Ga3PBiSb (space group P3m1) by PBE → volume 28.4 A^3/atom
magnesium silicide Mg$_2$Si (space group Fm$\bar{3}$m, #225), +0.5% biaxial strain parallel to (110) by LDA → volume 20.6 A^3/atom; vs measured: unstrained Mg2Si (Fm-3m): volume = 21.22 Å³/atom (diffraction)
Ta$_3$W$_4$Al intermetallic (space group Imm2, #44) by PBE → volume 16.8 A^3/atom
Th3NiIr2 (space group Cmcm), no spin by r2SCAN → volume 23.0 A^3/atom
titanium cobalt silicide Ti$_3$Co$_2$Si$_3$ (space group Cmcm, #63) by PBE → volume 13.7 A^3/atom
Ge$_3$SeS$_2$ (space group Cmc2$_1$, #36) by r2SCAN → volume 23.6 A^3/atom
Ba2MgF6 (space group P-3m1) by HSE06 → volume 14.4 A^3/atom
cubic CdSe (space group F$\bar{4}$3m, #216), uniaxial strain ε = -1.6% along [001] by rSCAN → volume 28.7 A^3/atom; vs measured: unstrained CdSe (P63mc): volume = 28.05 Å³/atom (diffraction)